Task: estimate the r2SCAN meta-GGA result for A15 Ti3Ir (ε_[001] = -1%, uniaxial).
Answer: mean atomic volume 15.6 Å3/atom
Experiment gives unstrained Ti3Ir (Pm-3n) a volume of 15.64 Å³/atom (diffraction).

Q: What does r2SCAN meta-GGA give for triclinic CuZn3GaS5 [P1]?
A: The mean atomic volume is 19.2 Å3/atom.

Q: What does DFT (PBEsol) give for monoclinic ordered FeIn1.5Ga0.5Se4 [C2]?
A: The mean atomic volume is 25.8 Å3/atom.

Task: estimate the r²SCAN+rVV10 result for Nb3TeI6Br [P3m1].
Answer: mean atomic volume 31.6 Å3/atom

Task: estimate the r2SCAN meta-GGA result for trigonal Ca4O3 [P-3].
Answer: mean atomic volume 17.5 Å3/atom

Q: What does BEEF-vdW give for tetragonal Mg2La2Pd [I4/mmm] ((001) biaxial strain, ε = +3%)?
A: The mean atomic volume is 28.4 Å3/atom.

Q: What does r²SCANh give for orthorhombic RuSi2 [Cmce]?
A: The mean atomic volume is 13.8 Å3/atom.

Task: estimate the r2SCAN meta-GGA result for monoclinic KFePd3O8 [Cm].
Answer: mean atomic volume 11.7 Å3/atom

Q: What does r2SCAN meta-GGA give for cubic Ni6SbO8 [Fm-3m]?
A: The mean atomic volume is 10.2 Å3/atom.

Task: estimate the r²SCAN+D4 result for orthorhombic Nb2S [Cmcm].
Answer: mean atomic volume 16.7 Å3/atom

Q: What does r2SCAN meta-GGA give for Mg3Hg [P63/mmc]?
A: The mean atomic volume is 21.6 Å3/atom.
Measurements on it find a volume of 22.16 Å³/atom (diffraction).

Task: estimate the r²SCAN+D3(BJ) result for Nb2S5 [P21/m].
Answer: mean atomic volume 23.1 Å3/atom